We ran DFT-r2SCAN on rock-salt ZrN (space group Fm-3m) (-1% biaxial strain in the (001) plane) and found that its lowest optical phonon at the zone centre (negative if imaginary) is 477.7 cm⁻¹, its resistivity from phonons at 300 K (in the basal plane) is 13.01 μΩ cm, its resistivity from phonons at 300 K (along c) is 15.28 μΩ cm, its electron-phonon coupling constant λ is 0.827 and its electrons' mean free path at 300 K is 5.010 nm. In the lab, unstrained ZrN (Fm-3m) shows an electron–phonon coupling constant of 0.627 (by McMillan's formula from the critical temperature). In the lab, unstrained ZrN (NaCl type, Fm-3m) shows a resistivity of 13.6 μΩ cm (298 K). In the lab, unstrained ZrN (rock-salt, Fm-3m) shows a resistivity of 13.6 μΩ cm (bulk, approximate).
When YPO4 (space group I41/amd) (on the lattice of YVO4) is calculated with DFT-PBEsol, the lowest optical phonon at the zone centre (negative if imaginary) is 147.2 cm⁻¹.
We ran DFT-PBEsol on MoWN2 (space group Pmm2) and found that its lowest optical phonon at the zone centre (negative if imaginary) is 111.7 cm⁻¹.
When Cd4S3Te (space group P3m1) (-1.2% biaxial strain in the (0001) plane) is calculated with PET-MAD-S 1.6 (machine-learned potential), the lowest optical phonon at the zone centre (negative if imaginary) is 27.51 cm⁻¹.
When MoCoRhCu (space group I-4m2) is calculated with PET-OMat-S (machine-learned potential), the lowest optical phonon at the zone centre (negative if imaginary) is 145.2 cm⁻¹.
When MoWSi (space group F-43m) (on the lattice of WRuSi) is calculated with PET-OMat-S (machine-learned potential), the lowest optical phonon at the zone centre (negative if imaginary) is 205.4 cm⁻¹.
When NiIr3 (space group P4/mmm) is calculated with DFT-r2SCAN, the lowest optical phonon at the zone centre (negative if imaginary) is 106.0 cm⁻¹.
We ran DFT-PBEsol on marcasite-type FeSe2 (+2.4% biaxial strain in the (100) plane) and found that its lowest optical phonon at the zone centre (negative if imaginary) is 148.9 cm⁻¹, its mean lattice thermal conductivity at 300 K is 23.84 W/(m K) and its mean lattice thermal conductivity at 300 K with a single isotope of each element is 28.08 W/(m K). Measurements on unstrained FeSe2 (Pnnm) find a thermal conductivity of 7.96 W/(m K) (polycrystal, 99.7% dense, 300 K, less the electrons' part, laser flash).
When NiAs-type CuSn (at 4 GPa) is calculated with SevenNet-l3i5 (machine-learned potential), the lowest optical phonon at the zone centre (negative if imaginary) is 103.8 cm⁻¹.
When cristobalite-type BPO4 (at 4.5 GPa) is calculated with DFT-PBEsol, the lowest optical phonon at the zone centre (negative if imaginary) is 250.5 cm⁻¹, the mean lattice thermal conductivity at 300 K is 57.39 W/(m K), the lattice thermal conductivity across the c axis at 300 K is 58.19 W/(m K) and the mean lattice thermal conductivity at 300 K with a single isotope of each element is 57.70 W/(m K).
We ran DFT-PBEsol on WZ GaAs and found that its lowest optical phonon at the zone centre (negative if imaginary) is 56.12 cm⁻¹, its mean lattice thermal conductivity at 300 K is 32.45 W/(m K), its lattice thermal conductivity across the c axis at 300 K is 32.63 W/(m K), its lattice thermal conductivity along the c axis at 300 K is 32.08 W/(m K) and its mean lattice thermal conductivity at 300 K with a single isotope of each element is 33.02 W/(m K). As measured, GaAs (F-43m) has a thermal conductivity of 0.46 W/(cm K) (300 K), a thermal conductivity of 46 W/(m K) (typical value) and a thermal conductivity of 0.45 W/(cm K) (n-type).
When NbTa3C4 (space group Cmmm) is calculated with DFT-r2SCAN, the lowest optical phonon at the zone centre (negative if imaginary) is 73.69 cm⁻¹.